| Compound | Space group | System | Method | Remark | V/N [Å³ per atom] | measured |
|---|---|---|---|---|---|---|
| tetragonal Hf2NbInC | P4/mmm, no. 123 | - | DFT (LDA) | - | 16.9 | - |
| Li3CuMo2O8 | R3 | - | r2SCAN+U | - | 13.6 | - |
| Sn3SSe3Te2 | P3m1 | P3m1 order with 12% unlike pairs | rev-vdW-DF2 | - | 27.4 | - |
| CsMgTlF4 | I4mm | - | DFT-HSE06 | - | 18.3 | - |
| orthorhombic Sr3LaNi2O8 | Amm2, no. 38 | - | r2SCAN+U | - | 12.8 | - |
| rock-salt ZnSe | - | - | DFT-r2SCAN | - | 18.8 | ZnSe (F-43m): volume 22.76 Å³/atom (diffraction) |
| FeCoPd4 | C2/m | - | DFT-r2SCAN | - | 14.0 | - |
| tetragonal Ba2Sn2Te | I4/mmm, no. 139 | - | DFT-r2SCAN | - | 38.5 | - |
| Ba2LaRuO6 | P-1 | at 8 GPa | r2SCAN+D3(BJ)-ATM | not the ground state | 14.8 | Ba2LaRuO6 (P-1) at ambient pressure: volume 15.59 Å³/atom (diffraction) |
| hexagonal MnCdSe2 | P-6m2, no. 187 | m/n superlattice, m = 2, n = 2 | MACE-MPA-0 (machine-learned potential) | not the ground state | 22.2 | - |
| L12 VPt3 | - | uniaxial [001] strain of +3% | GAM | - | 15.4 | unstrained VPt3 (Pm-3m): volume 14.59 Å³/atom (diffraction) |
| monoclinic C10H6F4O4 | P21/c, no. 14 | - | r2SCAN+rVV10 | - | 9.8 | volume 10.75 Å³/atom (296 K, diffraction) |
| Ga2AlP2As | I-4m2 | at 2 GPa | SCAN | - | 20.8 | - |
| trigonal ScPd2Ga2Sn | P-3m1, no. 164 | - | DFT-r2SCAN | - | 17.5 | - |
| monoclinic LiH5C3O4 | P21/c, no. 14 | - | rev-vdW-DF2 | - | 8.7 | - |
| tetragonal Sc5GaS4 | I4/m, no. 87 | - | DFT-r2SCAN | - | 18.4 | - |
| tetragonal Sn2NbTe2 | I4/mmm, no. 139 | - | rVV10 | - | 26.6 | - |
| trigonal ordered Ge0.75Si0.25 | P3m1, no. 156 | (0001) in-plane biaxial strain of -2% | PET-OMat-S (machine-learned potential) | - | 22.1 | - |
| rhombohedral CuNO3 | R-3c, no. 167 | - | DFT-r2SCAN | - | 9.9 | - |
| trigonal Co3CuInSn | P3m1, no. 156 | - | DFT-r2SCAN | - | 13.4 | - |
| rhombohedral LaFe | R-3m, no. 166 | - | DFT-r2SCAN | doubtful: it relaxed to a cell whose proportions differ from the given one's by over 8% | 27.4 | - |
| cubic ZrNH | F-43m, no. 216 | - | DFT-r2SCAN | - | 10.5 | - |
| tetragonal PdIn3Bi3 | I4mm, no. 107 | - | PET-MAD-S 1.6 (machine-learned potential) | - | 26.4 | - |
| trigonal In2Al4As5P | P3m1, no. 156 | - | WC | - | 24.1 | - |